Simulation summary

Mg on AlAs (001) was studied in r2SCAN with HSE06 band edges (remark: this method failed a lab check: a barrier's change between two contacts on one III–V crystal; this method failed a lab check: a barrier's change between two nitrides or other such compounds on Si or Ge), where its electron barrier equals 0.76 eV and its hole barrier equals 1.23 eV. SnRhSbO6 (P4_2nm, #102) was studied in DFT (r2SCAN), where its mean phonon frequency (Rh) equals 264 cm-1, its mean phonon frequency (Sn) equals 214 cm-1, its mean phonon frequency (Sb) equals 238 cm-1 and its mean phonon frequency (O) equals 487 cm-1. Pd9Mn2As (P4/mmm, #123) was studied in DFT (r2SCAN), where its mean Bader charge (Mn) equals 0.97 e, its mean Bader charge (Pd) equals -0.24 e and its mean Bader charge (As) equals 0.18 e. Within DFT (r2SCAN), the (001) surface of Zn3WN4 (Pmn21) (ending in 3 N over Zn3W, from the bulk band edges) is found to have a surface electron affinity of 3.59 eV. Cd2AuAg (Fm-3m, #225) was studied in DFT (r2SCAN), where its volume equals 18.7 Å³/atom. When Cd2AuAg (Fm-3m) is measured, the volume is 18.35 Å³/atom (diffraction). Within r2SCAN+rVV10 with HSE06 band edges, P-4m2 InGaSb2(100) [zincblende (110)] on P212121 GeF2(011) is found to have a valence offset (film less substrate) of 2.95 eV and a conduction offset (film less substrate) of -2.08 eV. Within DFT (r2SCAN), Na2HgIn3 (Pmm2) is found to have a states at the Fermi level of 0.32 per eV per atom. MoAgSr2O6 (P2_1/c, #14) was studied in hybrid DFT (HSE06), where its sizes of the largest moments within atomic spheres (Ag) equals 0.47 μB and its sizes of the largest moments within atomic spheres (O) equals 0.11 μB. Within hybrid DFT (HSE06), Al2ZnGeN4 (I-42m, #121) is found to have a calculated least direct gap of 4.25 eV, a density of 4.75 g/cm³ and an energy above competing phases of 13 meV/atom. Within DFT (r2SCAN), AuInGa (P4/nmm) is found to have a unscreened plasma energy of free electrons of 7.21 eV, a least unscreened plasma energy over polarisations of 7.09 eV, a lowest plasmon of 10.97 eV, a plasmonic quality −ε1/ε2 at 633 nm of 0.16, a sunlight absorbed by an opaque piece of 25 % and a daylight through a 10 nm film of 12 %. AlAg2Te3 (Cc, #9) was studied in r2SCAN+rVV10, where its rms displacement at 298 K (Te, a) equals 0.144 Å, its rms displacement at 298 K (Te, b) equals 0.143 Å and its rms displacement at 298 K (Te, c) equals 0.147 Å. Within DFT (r2SCAN), the carbon–vacancy complex (C_Si–V_Si) in β-silicon nitride (P6_3/m, #176) (remark: some electrons of C_Si–v_Si(-6) may be the host's own; C_Si–v_Si(-6) may not be converged; C_Si–v_Si can rearrange into a lower defect; v_Si(-4) may not be converged; v_Si can rearrange into a lower defect) is found to have a binding energy (positive if they attract) (C_Si(-2) + v_Si(-4) → C_Si–v_Si(-6)) of -1.17 eV. Within DFT (r2SCAN), SnGa7Sr2 (P-4m2, #115) is found to have a field gradient Vzz (Sr) of 1.41 ×10²¹ V/m², a field gradient's asymmetry (Sr) of 0.32, a quadrupole coupling size (Sr) of 10.4 MHz, a highest NQR line (Sr) of 1.72 MHz, a field gradient Vzz (Sn) of -12.7 ×10²¹ V/m² and a field gradient's asymmetry (Sn) of 0.00. Within PET-OMAD-S (machine-learned potential), LaMo2Si2C (P4/mmm) (+2.4% uniaxial strain along [110]) (remark: without LO-TO splitting) is found to have a highest zone-center phonon frequency of 562 cm-1. MgCe3K3Se8 (R-3m, #166) was studied in r2SCAN+rVV10, where its field gradient Vzz (K) equals -1.39 ×10²¹ V/m², its field gradient's asymmetry (K) equals 0.43, its quadrupole coupling size (K) equals 2.03 MHz, its highest NQR line (K) equals 1.05 MHz, its field gradient Vzz (Mg) equals 0.09 ×10²¹ V/m² and its field gradient's asymmetry (Mg) equals 0.00. Within r2SCAN with HSE06 band edges, Ag on Cd's site in Ag2CdO4 (I41/a) is found to have a relaxation energy (electron capture at charge +1) of 0.24 eV, a mean phonon energy (electron capture at charge +1) of 35 meV and a lower bound on the Huang Rhys factor (electron capture at charge +1) of 6.9. Within DFT (r2SCAN), Al4Pt4Sr3 (Cmcm, #63) is found to have a states at the Fermi level of 0.48 per eV per atom. Within DFT (r2SCAN), beta-europium orthosilicate is found to have a bulk modulus of 96 GPa. The 99Ru Mössbauer spectrum of VFeRu3 (P-1) was studied in DFT (r2SCAN), where its mean isomer shift against Ru metal equals 0.08 mm/s. Within HSE06 with spin–orbit coupling, electrons in K2CaV2O7 (P-1) (remark: The electrons are so heavy that they may hop rather than move in bands, which the calculation assumes) is found to have a Seebeck coefficient at 600 K (doping 1e+18 per cm³) of -800 μV/K, a Seebeck coefficient at 600 K (doping 1e+19 per cm³) of -601 μV/K, a Seebeck coefficient at 600 K (doping 1e+20 per cm³) of -403 μV/K and a Seebeck coefficient at 600 K (doping 1e+21 per cm³) of -203 μV/K. Within DFT (r2SCAN), Hf3ScNi3TlTe8 (Pm, #6) is found to have a density of 6.50 g/cm³, an energy above competing phases of 31 meV/atom and a cohesive energy of 4.44 eV/atom. Within a dielectric-dependent hybrid with spin–orbit coupling, β-Al0.5In0.25Ga1.25O3/β-Al0.25Ga1.75O3 on β-Al0.25Ga1.75O3(−201) (remark: this method failed a lab check: barrier for holes) is found to have a hole barrier from the first layer into the second of 0.159 eV. GaAlZr8 (P4/m, #83) was studied in hybrid DFT (HSE06), where its formation energy equals -0.18 eV/atom. In5Ir (Pmma, #51) was studied in DFT (r2SCAN), where its net magnetic moment equals 0.00 μB/atom.